Computed values

With PBEsol, we obtain for TaV (space group No. 221) a mean linear thermal expansion coefficient at 300 K of 7.287 10⁻⁶/K, a mean Grüneisen parameter at 300 K of 1.647, a heat capacity at constant pressure at 300 K of 50.16 J/(mol K) and an entropy at 298.15 K of 71.38 J/(mol K).
With PBEsol, quasi-harmonic to first order, at constant pressure, with the electrons' part, if any, we obtain for PaRh2P2 (space group No. 164) a heat capacity at constant pressure at 300 K by PBEsol of 116.0 J/(mol K).
Calculations on Ta2Co (space group No. 140) with PBEsol yield a lowest optical phonon at the zone centre (negative if imaginary) of 100.3 cm⁻¹, a mean linear thermal expansion coefficient at 300 K of 6.898 10⁻⁶/K, a mean Grüneisen parameter at 300 K of 1.864, a heat capacity at constant pressure at 300 K of 73.56 J/(mol K) and an entropy at 298.15 K of 105.30 J/(mol K).
With PBE, we obtain for C (space group Fd-3m) (at 12 GPa) a mean linear thermal expansion coefficient at 300 K of 0.934 10⁻⁶/K, a mean Grüneisen parameter at 300 K of 0.733, a heat capacity at constant pressure at 300 K of 6.095 J/(mol K) and an entropy at 298.15 K of 2.301 J/(mol K). In experiments on C (diamond, Fd-3m), the heat capacity is 6.1 J/(mol K) (298 K, CVD-grown). In experiments on C (diamond, Fd-3m) at ambient pressure, the linear thermal expansion coefficient is 1 10⁻⁶/K (300 K, type IIa), the Grüneisen parameter is 1.1 (293 K, from expansion) and the standard entropy is 2.4 J/(mol K) (298 K).
Calculations on calcium carbonate (CaCO3) (space group No. 155) with PET-OMAD, harmonic (on a structure that the potential relaxed and DFT didn't) yield a ratio of the lowest phonon gap's upper edge to its lower (1 if there is no gap) by a learned potential of 1.88, a zero-point energy by a learned potential of 97.9 meV per atom, a vibrational entropy at 298 K by a learned potential of 97.0 J/(mol K) and a harmonic heat capacity at 298 K by a learned potential of 80.5 J/(mol K). When CaCO3 (R-3c) is measured, the heat capacity is 81.88 J/(mol K) (298 K). When CaCO3 (marble (calcite), R-3c) is measured, the standard entropy is 92.9 J/(mol K) (298 K).
With r2SCAN+rVV10, harmonic, at constant volume, we obtain for LiHg2InTe4 (space group I-42m) a harmonic heat capacity at 298 K by r2SCAN of 191.2 J/(mol K).
Calculations on PtAu4 (space group No. 87) (element: Au) with PBEsol, harmonic, at constant volume yield a harmonic heat capacity at 298 K by PBEsol of 122.0 J/(mol K).
Calculations on LaIrZnH2 (space group No. 194) (element: H) with PET-MAD, harmonic (on a structure that the potential relaxed and DFT didn't) yield a ratio of the lowest phonon gap's upper edge to its lower (1 if there is no gap) by a learned potential of 1.28, a zero-point energy by a learned potential of 89.9 meV per atom, a vibrational entropy at 298 K by a learned potential of 140.0 J/(mol K), a harmonic heat capacity at 298 K by a learned potential of 87.5 J/(mol K), a mean frequency of H's vibrations by a learned potential of 1044 cm⁻¹ and a root-mean-square displacement of H along one axis at 298 K by a learned potential of 0.175 Å.
With r2SCAN+rVV10, harmonic, we obtain for MgGa2As2S4 (space group P-3m1) a ratio of the lowest phonon gap's upper edge to its lower (1 if there is no gap) by r2SCAN of 1.11, a zero-point energy by r2SCAN of 41.0 meV per atom and a vibrational entropy at 298 K by r2SCAN of 261.0 J/(mol K).
Calculations on Ca2Sb (space group No. 139) with PBEsol yield a lowest optical phonon at the zone centre (negative if imaginary) of 71.50 cm⁻¹, a mean linear thermal expansion coefficient at 300 K of 17.27 10⁻⁶/K, a thermal expansion coefficient across the c axis at 300 K of 19.66 10⁻⁶/K, a thermal expansion coefficient along the c axis at 300 K of 12.49 10⁻⁶/K, a mean Grüneisen parameter at 300 K of 1.451 and a heat capacity at constant pressure at 300 K of 73.80 J/(mol K).
With PBEsol, we obtain for rock-salt NaCl (space group Fm-3m) a mean linear thermal expansion coefficient at 300 K of 37.37 10⁻⁶/K, a mean Grüneisen parameter at 300 K of 1.643, a heat capacity at constant pressure at 300 K of 50.42 J/(mol K) and an entropy at 298.15 K of 71.50 J/(mol K). Experiment gives NaCl (Fm-3m) a linear thermal expansion coefficient of 40 10⁻⁶/K (halite, 273 to 373 K), a Grüneisen parameter of 1.63 (298 K, from measured expansion, compressibility, heat capacity), a heat capacity of 51.4 J/(mol K) (granulated salt) and a standard entropy of 72.5 J/(mol K) (halite, 298 K).
With PET-OMAD-S (machine-learned potential), we obtain for PdAsS (space group P213) a lowest optical phonon at the zone centre (negative if imaginary) of 89.61 cm⁻¹, a mean linear thermal expansion coefficient at 300 K of 8.788 10⁻⁶/K, a mean Grüneisen parameter at 300 K of 1.316, a heat capacity at constant pressure at 300 K of 69.84 J/(mol K) and an entropy at 298.15 K of 90.81 J/(mol K).
With PBEsol, harmonic, we obtain for NiSiSe (space group No. 29) a ratio of the lowest phonon gap's upper edge to its lower (1 if there is no gap) by PBEsol of 1.12, a zero-point energy by PBEsol of 44.2 meV per atom and a vibrational entropy at 298 K by PBEsol of 74.7 J/(mol K).
With a learned potential, quasi-harmonic to first order, at constant pressure, on a structure that the potential relaxed and DFT didn't, we obtain for Na2MnTeO6 (space group No. 146) a heat capacity at constant pressure at 300 K by a learned potential of 187 J/(mol K).
With LDA, we obtain for bcc potassium (K) (remark: doubtful) a mean linear thermal expansion coefficient at 300 K of 62.81 10⁻⁶/K, a mean Grüneisen parameter at 300 K of 1.307, a heat capacity at constant pressure at 300 K of 27.17 J/(mol K) and an entropy at 298.15 K of 60.91 J/(mol K). In the lab, it shows a linear thermal expansion coefficient of 83 10⁻⁶/K (295 K), a Grüneisen parameter of 1.34 (293 K, from expansion), a heat capacity of 29 J/(mol K) (bcc, 298 K) and a standard entropy of 64.18 J/(mol K) (298.15 K).
With PET-OMAD-S (machine-learned potential), we obtain for Ti2ZrC3 (space group No. 139) a lowest optical phonon at the zone centre (negative if imaginary) of 192.0 cm⁻¹, a mean linear thermal expansion coefficient at 300 K of 6.393 10⁻⁶/K, a mean Grüneisen parameter at 300 K of 1.650, a heat capacity at constant pressure at 300 K of 109.68 J/(mol K) and an entropy at 298.15 K of 90.90 J/(mol K).
With self-consistent phonons (a learned potential corrected by r2SCAN+rVV10, on DFT's structure as the potential relaxed it when warm), we obtain for AgPb3BiTe5 (space group No. 160) (temperature: 600) a vibrational entropy at 600 K by SCPH in a potential corrected to r2SCAN of 706 J/(mol K).
Calculations on CeMgHg2 (space group No. 225) with PET-OMat, quasi-harmonic to first order, at constant pressure (on a structure that the potential relaxed and DFT didn't) yield a heat capacity at constant pressure at 300 K by a learned potential of 101.2 J/(mol K).
Calculations on TaIr (space group No. 123) with PBEsol, quasi-harmonic to first order, at constant pressure yield a heat capacity at constant pressure at 300 K by PBEsol of 50.0 J/(mol K).
With a learned potential, quasi-harmonic to first order, at constant pressure, on a structure that the potential relaxed and DFT didn't, we obtain for Co17VO24 (space group No. 164) a heat capacity at constant pressure at 300 K by a learned potential of 731 J/(mol K).
With PBEsol, harmonic, we obtain for lithium orthoniobate (Li3NbO4) (space group No. 186) a ratio of the lowest phonon gap's upper edge to its lower (1 if there is no gap) by PBEsol of 1.13, a zero-point energy by PBEsol of 73.9 meV per atom and a vibrational entropy at 298 K by PBEsol of 133.6 J/(mol K).
Calculations on NaLiCl2 (space group No. 123) with r2SCAN+rVV10, harmonic yield a ratio of the lowest phonon gap's upper edge to its lower (1 if there is no gap) by r2SCAN of 1, a zero-point energy by r2SCAN of 30.3 meV per atom and a vibrational entropy at 298 K by r2SCAN of 137.2 J/(mol K).
Calculations on YZn5 (space group No. 191) with PBEsol yield a lowest optical phonon at the zone centre (negative if imaginary) of 61.86 cm⁻¹, a mean linear thermal expansion coefficient at 300 K of 17.05 10⁻⁶/K, a thermal expansion coefficient across the c axis at 300 K of 16.45 10⁻⁶/K, a thermal expansion coefficient along the c axis at 300 K of 18.24 10⁻⁶/K, a mean Grüneisen parameter at 300 K of 1.936 and a heat capacity at constant pressure at 300 K of 148.98 J/(mol K).
Calculations on SiGe7 (space group P-43m) with PBEsol yield a mean linear thermal expansion coefficient at 300 K of 5.720 10⁻⁶/K, a mean Grüneisen parameter at 300 K of 0.725, a heat capacity at constant pressure at 300 K of 182.56 J/(mol K) and an entropy at 298.15 K of 244.32 J/(mol K).